According to r²SCAN with HSE06 band edges, H at an interstitial site (H(i)) in F1 P1 Sr1 Zn1 [P4/nmm] has an E(+/−) - E_VBM of 1.47 eV and an E_CBM - E(+/−) of 0.24 eV.

According to r²SCAN, Fe5 Ir3 [Cmmm] has a DOS at EF with SOC of 0.31 per eV per atom and an E_coh with spin-orbit coupling of 5.44 eV/atom.

At the PBEsol level, ordered InTa0.25Nb0.75O4 [C2] shows a mixing energy relative to InTaO4 and InNbO4 in the C2 structure of -0.299 meV per atom.

At the PBEsol level, neutral interstitial Cd (Cd(i)) in ordered CdS0.25Se0.75 [Pm] (32-atom cell, from the pure elements) shows a formation enthalpy of 1.78 eV.

At the HSE06+SOC level, electrons in CsBePO4 [Pnma] shows a Seebeck coefficient S at T = 900 K and doping concentration 1e+18 cm⁻³ of -542 μV K⁻¹, a Seebeck coefficient S at T = 900 K and doping concentration 1e+19 cm⁻³ of -345 μV K⁻¹ and a Seebeck coefficient S at T = 900 K and doping concentration 1e+20 cm⁻³ of -163 μV K⁻¹.

According to r²SCAN+rVV10, rhombohedral stannous telluride has a V/N of 31.9 Å³ per atom. As measured, SnTe (Fm-3m) has a volume of 31.45 Å³/atom (diffraction).

At the r²SCAN level, Fe1 Os1 Zn1 [P4/nmm] (remark: metallic, and in good metals electrons carry most of the heat) shows a bulk/shear modulus ratio of 1.70, a longitudinal sound velocity of 4.87 km s⁻¹, a speed of sound (transverse waves) of 2.80 km s⁻¹, an average elastic wave velocity vm of 3.10 km s⁻¹, a Debye temperature TD of 389 K and a glass limit of κ_lat of 1.0 W m-1 K-1.

According to OFR2, HfMnRuRh [F-43m] has a magnetic moment of 1.06 Bohr magnetons per atom.